First-principles data

Within r²SCAN+rVV10, TlPbInBr6 [P-31c] is found to have an E_above_hull of 47 meV/atom, a crystal binding energy relative to isolated atoms of 2.87 eV atom⁻¹, a mass per unit volume of 5.19 g/cc and a formation energy with SOC of -0.925 eV atom⁻¹.
Within DFT (r2SCAN), a Va_O⁰ center (2-fold site) in barium metatantalate [P4/mmm] (36-atom cell) is found to have a mean outward displacement of first-shell atoms from the defect site of 0.082 angstrom and a largest displacement of a host atom of 0.082 angstrom.
Within DFT (r2SCAN), CeIr₃Si₂ [P6/mmm] is found to have a largest magnetic moment from the spin density integrated over an atomic sphere of 0.87 Bohr magnetons.
Within r²SCAN+U, Tl₄MgNi₄O₁₂ [P1] is found to have a calculated bandgap energy of 0.54 eV.
Within hybrid DFT (HSE06), an Al_Ti center in Sm₂Ti₂O₅S₂ [I4/mmm] (remark: 4f levels left out) is found to have an ε(0/−1) − Ev of 0.00 eV and an Ec − ε(0/−1) of 1.98 eV.
potassium azide [R-3m] was studied in HSE06+BSE, where its ground-state direct-exciton binding energy equals 4.084 eV and its lowest dipole-allowed exciton energy equals 4.412 eV.
Ta3Mn [Immm] was studied in DFT (r2SCAN), where its ⟨V_Bader⟩(Ta) equals 16.6 Å³ and its ⟨V_Bader⟩(Mn) equals 14.8 Å³.
Nb₄Co₄Si₃Ge [P-43m] was studied in OFR2, where its formation energy equals -0.66 eV atom⁻¹.
BiCu₂O₂(PO₄) [Pnma] was studied in DFT (r2SCAN), where its single-axis rms displacement u_rms (Bi, 298 K) equals 0.082 angstrom, its single-axis rms displacement u_rms (Cu, 298 K) equals 0.082 angstrom, its single-axis rms displacement u_rms (P, 298 K) equals 0.070 angstrom and its single-axis rms displacement u_rms (O, 298 K) equals 0.095 angstrom.
Sr₂RuCuSi₂ [P-4m2] was studied in DFT-PBEsol, where its lowest q = 0 optical phonon frequency ν_opt (minus sign if imaginary) equals 93.15 cm-1, its phonon-limited in-plane resistivity ρab at 300 K equals 29.66 micro-ohm cm, its phonon-induced electrical resistivity in the c direction at 300 K equals 43.17 micro-ohm cm, its λep equals 0.278 and its electron mean free path (EMFP) at 300 K equals 7.298 nm.
Cs3VF6 [P21/c] was studied in hybrid DFT (HSE06), where its calculated bandgap energy equals 3.73 eV.
Within r²SCAN+rVV10 with HSE06 band edges, a Cr_Nb center in Ag₃NbSe₂S₂ [Cmm2] (remark: further charges may be stable) is found to have an ε(0/−1) − Ev of 0.68 eV and an Ec − ε(0/−1) of 1.60 eV.
KSr₇Ta₂V₆O₂₄ [R-3m] (double counting: following, bands: r2scan, kelvin: 600) was studied in r²SCAN+DMFT at 600 K, paramagnetic, where its DMFT bandgap Eg in the PM phase equals 0.0 eV, its max. long-lived local moment mz (DMFT, PM phase) equals 0.62 Bohr magnetons and its maximum DMFT instantaneous local moment √⟨m_z²⟩ equals 1.60 Bohr magnetons.
Within HSEsol, calcium indium oxide [Pnma] is found to have a magnetic moment per atom of 0.00 μB/atom.
When K2EuGeSe5 (P21/c) is measured, the band gap is 1.84 eV (monoclinic). K₂EuGeSe₅ [P2₁/c] was studied in HSEsol, where its calculated smallest direct gap equals 1.75 eV.
Within r²SCAN+rVV10 with HSE06 band edges, a 4H-CdBr₂(0001) [4H polytype]/rhombohedral strontium nitride iodide (0001) junction is found to have an Ev(CdBr₂) - Ev(Sr₂NI) of -1.81 eV and an Ec(CdBr₂) - Ec(Sr₂NI) of -0.725 eV.
CaSc₃S₄ [Cmmm] was studied in DFT (r2SCAN), where its bulk modulus K equals 93 GPa.
Measurements on WIr3 (P63/mmc) find a volume of 14.35 Å³/atom (diffraction). Within DFT-PBEsol, WIr₃ [Pm-3m] is found to have an atomic volume of 14.4 Å3/atom.
Within DFT (r2SCAN), Fe₂CoIr₉ [P4/mmm] is found to have a magnetic moment per atom of 0.00 μB/atom.
Within r²SCAN+rVV10, zirconium triselenide [Cmcm] is found to have an average Bader charge of Zr of 1.97 e and an average Bader charge of Se of -0.66 e.
Sr4Ca3Sn3N2 [Cmmm] was studied in DFT (r2SCAN), where its R at λ = 450 nm equals 40 %, its R at λ = 550 nm equals 40 %, its R at λ = 633 nm equals 36 % and its R at λ = 650 nm equals 36 %.
CH/phosphorene bilayer was studied in r²SCAN+rVV10 with HSE06 band edges, where its Ec(CH) - Ec(phosphorene) equals 2.74 eV.
Holes in RbSmO2 [R-3m] was studied in hybrid DFT (HSE06), where its largest ratio of power factor to scattering time at 300 K equals 46 ×10¹⁰ W/(m K² s), its largest ratio of power factor to scattering time at 600 K equals 65 ×10¹⁰ W/(m K² s) and its largest ratio of power factor to scattering time at 900 K equals 68 ×10¹⁰ W/(m K² s).
Within r²SCAN+rVV10, Li₂CdSiTe₄ [I-42m] is found to have a formation energy of -0.60 eV atom⁻¹.